formula	space group	case	theory	result	measured
Rb2Sn2O3	Pmmn, no. 59	-	r²SCAN+rVV10	cell volume per atom 23 Å3/atom	Rb2Sn2O3 (R-3m): volume 23.07 Å³/atom (diffraction)
zinc-blende CdTe	F-43m	-3% uniaxial strain along [111]	PBEsol	frequency of the lowest Γ-point optical mode (negative values denote imaginary frequencies) 144.3 cm-1; average lattice thermal conductivity at 300 K 5.835 W m⁻¹ K⁻¹; 300 K lattice thermal conductivity (LTC) transverse to the c axis 5.855 W m⁻¹ K⁻¹; lattice thermal conductivity (κxx + κyy + κzz)/3 at 300 K with one isotope per element 5.977 W m⁻¹ K⁻¹	unstrained CdTe (F-43m): thermal conductivity 7.5 W/(m K) (300 K), thermal conductivity 5.9 W/(m K) (300 K)
FrCsSe2	R3m	-	r2SCAN	cell volume per atom 49 Å3/atom	-
MnO(OH)	Cm, no. 8	-	r²SCAN+U+rVV10	mass density 3.98 g cm⁻³; energy relative to competing phases 39 meV atom⁻¹	MnO(OH) (manganite (γ), P21/c): density 4.3 g/cm³
Zr2HfCN2	I4/mmm, no. 139	-	MACE-MPA-0 (machine-learned potential)	frequency of the lowest Γ-point optical mode (negative values denote imaginary frequencies) 136.3 cm-1	-
Nb4Hg	I4/mmm, no. 139	-	optB86b-vdW	mass density 10.40 g cm⁻³; density of states at the Fermi level 1.17 per eV per atom	-
MgZnO2	P3m1	+3% biaxial strain in the (0001) plane, other dimensions held	PBE	mean nearest-neighbor separation 2.035 Å; shortest bond length from O to its first coordination sphere 2.033 Å; maximum distance from O to its first-shell neighbors 2.052 Å	-
ZrTi2HfN4	P4mm, no. 99	-	MACE-MPA-0 (machine-learned potential)	ΔHf -1.7 eV/atom	-